Reported measurements

Researchers measured Ag2HgSe2O6 (Pbca, Z = 8, diffraction) and found that its unit cell volume is 1293 Å³, or 14.70 Å³ per atom.
Researchers measured MgP4O6Cl10 (P-1, Z = 2, diffraction) and found that its unit cell volume is 973.7 Å³, or 23.18 Å³ per atom.
Researchers measured Cr7C3 (Pnma, 40 atoms per cell, diffraction) and found that its unit cell volume is 385.2 Å³, or 9.63 Å³ per atom.
When Cd2Nb2O7 (cubic, Fd-3m, 88 atoms per cell, 298 K) is measured, the unit cell volume is 1116 Å³, or 12.68 Å³ per atom.
Researchers measured ErVO4 (I41/amd, Z = 4, powder XRD) and found that its unit cell volume is 316.6 Å³, or 13.19 Å³ per atom.
Researchers measured UO2 (cubic, Fm-3m, Z = 4) and found that its unit cell volume is 163.7 Å³, or 13.64 Å³ per atom.
When LaMo6S8 (rhombohedral, R-3, Z = 3, hexagonal axes) is measured, the unit cell volume is 826.9 Å³, or 18.38 Å³ per atom.
Researchers measured Ti (P63/mmc, 2 atoms per cell, diffraction) and found that its unit cell volume is 35.27 Å³, or 17.64 Å³ per atom.
When YbSbPd (F-43m, Z = 4, diffraction) is measured, the unit cell volume is 269.1 Å³, or 22.42 Å³ per atom.
When Rb3CrF7 (P4/mbm, Z = 2, diffraction) is measured, the unit cell volume is 385.7 Å³, or 17.53 Å³ per atom.
When NaNbS2 (P63/mmc, 8 atoms per cell, diffraction) is measured, the unit cell volume is 142.5 Å³, or 17.81 Å³ per atom.
When PbWO4 (tetragonal, I41/a, 24 atoms per cell) is measured, the unit cell volume is 355.4 Å³, or 14.81 Å³ per atom.
When Li3GaAs2 (Cmce, Z = 8, diffraction) is measured, the unit cell volume is 872.8 Å³, or 18.18 Å³ per atom.
When ReH8Br6N2 (Fm-3m, 68 atoms per cell, diffraction) is measured, the unit cell volume is 1122 Å³, or 16.50 Å³ per atom.
When HgSe (α, zincblende, F-43m, Z = 4) is measured, the unit cell volume is 225.5 Å³, or 28.19 Å³ per atom.
When AlHg2SbCl4 (Pbcn, Z = 8, 293 K, diffraction) is measured, the unit cell volume is 1843 Å³, or 28.80 Å³ per atom.
Researchers measured TiO2 (anatase, I41/amd, Z = 4, single crystal) and found that its unit cell volume is 135.9 Å³, or 11.32 Å³ per atom.
Researchers measured ZrW2 (MgCu2 type (C15), Fd-3m, 24 atoms per cell) and found that its unit cell volume is 442.2 Å³, or 18.43 Å³ per atom.
Researchers measured SiO2 (quartz, P3121, Z = 3, single crystal) and found that its unit cell volume is 112.3 Å³, or 12.48 Å³ per atom.
Researchers measured C10H2Cl4F3NO2 (P-1, 44 atoms per cell, 113 K, diffraction) and found that its unit cell volume is 618 Å³, or 14.04 Å³ per atom.
When Be3Fe4Si3SO12 (P-43n, Z = 2, diffraction) is measured, the unit cell volume is 555 Å³, or 12.07 Å³ per atom.
Researchers measured VO2 (VO2 (A_H), I4/m, 24 atoms per cell) and found that its unit cell volume is 274.7 Å³, or 11.45 Å³ per atom.
When AgBiTe2 (P-3m1, 12 atoms per cell, diffraction) is measured, the unit cell volume is 358.7 Å³, or 29.89 Å³ per atom.
Researchers measured ErTl (Pm-3m, 2 atoms per cell, diffraction) and found that its unit cell volume is 51.27 Å³, or 25.64 Å³ per atom.